Computed values

r2SCAN gives a (113)-oriented orthorhombic Ba$_2$AgSi$_3$ surface (Fddd, orthorhombic) a surface energy σ of 0.70 J/m^2. r2SCAN gives monoclinic TiV$_5$C$_3$ (C2/m, monoclinic) an optical dielectric constant (real part, 633 nm) of 3.9 and an ε″(633 nm) of 24. r2SCAN gives CuRu2(P2O7)2 (P-1) (at 300 K) an ω at 50% κ$_{ph}$ accumulation (100 nm grains) of 84 cm^-1 and an ω at 90% κ$_{ph}$ accumulation (100 nm grains) of 233 cm^-1. PET-OMat-S (machine-learned potential) predicts that TaNb6Ru7 (C2/m) has a VRH shear modulus G of 87.58 GPa, an E$_{Hill}$ of 233.0 GPa, a Poisson's ratio (Voigt–Reuss–Hill average) of 0.330, a longitudinal sound speed in the polycrystalline material of 5.702 km s⁻¹, a transverse elastic wave velocity in the polycrystal of 2.872 km s⁻¹ and a Θ$_D$ (elastic) of 379.3 K. HSE06 predicts that monoclinic CsWCl$_6$ (C2/c, monoclinic) has an ε$_∞$ of 3.46, a refractive index n of 1.86, a refractive index anisotropy (Δn) of 0.035, a sub-gap reflectivity R of 0.091 and a high-frequency polarizability α$_∞$ of 24.0 Å³ per formula unit. HSE06 predicts that C12H11CuIN3S2 (P-1) has a calculated band gap of 2.77 eV. r2SCAN predicts that tetragonal Co$_4$PdPt$_5$ (P4/mmm, tetragonal) has an ε$_2$ at 0.5 eV excluding the intraband (Drude) term of 74, an ε$_2$ at 0.75 eV excluding the intraband (Drude) term of 61, an ε$_2$ at 1 eV excluding the intraband (Drude) term of 43, an ε$_2$ at 1.25 eV excluding the intraband (Drude) term of 36, an ε$_2$ at 1.5 eV excluding the intraband (Drude) term of 34 and an ε$_2$ at 2 eV excluding the intraband (Drude) term of 26. HSE06 + SOC predicts that positive charge carriers (holes) in grossite CaAl$_4$O$_7$ (remark: The holes are so heavy that they may hop rather than move in bands, which the calculation assumes) has a 600 K Seebeck coefficient when doped to 1e+18 carriers per cubic centimeter of 805 μV/K, a 600 K Seebeck coefficient when doped to 1e+19 carriers per cubic centimeter of 607 μV/K, a 600 K Seebeck coefficient when doped to 1e+20 carriers per cubic centimeter of 408 μV/K and a 600 K Seebeck coefficient when doped to 1e+21 carriers per cubic centimeter of 210 μV/K. r²SCAN+rVV10 gives hexagonal YGa$_2$ (0001) with an orthorhombic TiSi (001) overlayer an ideal work of separation of 2.30 J/m^2, a shortest film–substrate distance of 2.70 Å and an interfacial contact potential of 0.21 eV. r²SCAN with HSE06 band edges predicts that Ge$_{\mathrm{Zr}}$ in tetragonal Zr$_3$GeO$_8$ (I-42m, tetragonal) (site 4d at 0 0.5 0.25) (remark: further charges may be stable) has a number of unpaired electrons in the +3 charge state of 1, a number of unpaired electrons in the 0 charge state of 0.00 and a number of unpaired electrons in the -2 charge state of 0.00. r2SCAN gives monoclinic MnPd$_2$Au$_6$ (C2/m, monoclinic) a second-order elastic constant C$_{11}$ of 184 GPa, a second-order elastic constant C$_{12}$ of 143 GPa, a second-order elastic constant C$_{13}$ of 129 GPa, a second-order elastic constant C$_{22}$ of 187 GPa, a second-order elastic constant C$_{23}$ of 140 GPa and a second-order elastic constant C$_{33}$ of 192 GPa. PBEsol gives trigonal Mn$_4$FeAl$_2$O (P-3m1, trigonal) a formation energy of -0.28 eV per atom. revPBE gives rock salt ThC a cell volume per atom of 19.4 Å³/atom. AK13 predicts that orthorhombic BaCr$_2$O$_5$ (Pmmn, orthorhombic) (+4.5% uniaxial strain along [001]) has a calculated direct band gap of 1.035 eV. rMS-RPBEl gives tetragonal FeCo$_2$In (P4/mmm, tetragonal) a net magnetic moment μ of 1.29 μB per atom. In the lab, ZrCo (Pm-3m) shows a = 3.194 Å (diffraction). vdW-DF3-opt2 predicts that B2 ZrCo (Pm-3m) has a unit-cell edge length a of 3.157 Å.